First-principles data

## CuPN<sub>2</sub> [I-42d, no. 122]
DFT (r2SCAN) results
remark: without LO-TO splitting
highest phonon wavenumber at q = 0 (without LO–TO splitting): 1016 cm⁻¹

## SrCa<sub>8</sub>As<sub>6</sub> (strontium calcium arsenide) [R-3, no. 148]
r2SCAN and r2SCAN+rVV10 results
high-frequency dielectric constant ε<sub>∞</sub>: 6.76
ε<sub>ionic</sub>: 7.24
refractive index n: 2.60
double refraction: 0.093
sub-gap reflectivity R: 0.198
electronic polarizability: 67.8 Å³ per formula unit

## NbBe<sub>2</sub> intermetallic [Fd-3m, no. 227]
DFT (r2SCAN) results
atomic volume: 11.6 Å³/atom

## SrCo<sub>3</sub>Si<sub>2</sub> (strontium cobalt silicide) [P6/mmm, no. 191]
DFT (r2SCAN) results
interband imaginary permittivity ε″ at 3 eV: 6.8
interband imaginary permittivity ε″ at 5 eV: 8.5

## NiRhAs [P4/nmm]
DFT (r2SCAN) results
Ni 3d PDOS at E<sub>F</sub> (states/eV/Ni atom): 0.16
Rh 4d PDOS at E<sub>F</sub> (states/eV/Rh atom): 0.13
As 4s PDOS at E<sub>F</sub> (states/eV/As atom): 0.019
As 4p PDOS at E<sub>F</sub> (states/eV/As atom): 0.092

## Ca<sub>3</sub>Ti<sub>2</sub>O<sub>7</sub> (calcium titanium oxide) [I4/mmm, no. 139]
mTASK results
computed band gap E<sub>g</sub>: 3.02 eV
observed: Ca3Ti2O7 (Cmc21): band gap = 3.94 eV (single crystal, 300 K, optical absorption)

## TaV<sub>4</sub>W<sub>5</sub> intermetallic [P4/mmm, no. 123]
DFT (r2SCAN) results
5d-projected electron count per Ta site in the occupied bands: 4.0
Ta 5d-band center vs. E<sub>F</sub> (occupied states): -2.32 eV
3d-projected electron count per V site in the occupied bands: 3.9
V 3d-band center vs. E<sub>F</sub> (occupied states): -1.58 eV
5d-projected electron count per W site in the occupied bands: 5.0
W 5d-band center vs. E<sub>F</sub> (occupied states): -2.15 eV

## Ti<sub>3</sub>Ge(110) (I-4)/AlN(10-10) (P6<sub>3</sub>mc) interface
r2SCAN+rVV10 results
minimum distance across the interface d<sub>min</sub>: 2.01 Å
dipole potential step across the interface: 0.43 eV

## GdReH9 [P63/mmc]
DFT (r2SCAN) results
mean Gd Bader volume: 16.8 Å^3
mean Re Bader volume: 13.4 Å^3
mean H Bader volume: 6.2 Å^3

## Sr<sub>11</sub>EuBi<sub>12</sub>Cu<sub>12</sub>S<sub>36</sub> [Pm, no. 6]
r2SCANh results
remark: the magnetic order is undecided
largest site-resolved magnetic moment: 6.89 Bohr magnetons
μ<sub>0M</sub>: 0.05 T

## ScNbO4 [P21212]
SevenNet-0 (machine-learned potential) results
highest Γ-point phonon frequency of the simulation cell: 767.4 cm⁻¹

## NiRh<sub>4</sub>Pt<sub>5</sub> intermetallic [Pmmm, no. 47]
DFT (r2SCAN) results
maximum sphere-projected spin moment: 1.01 Bohr magnetons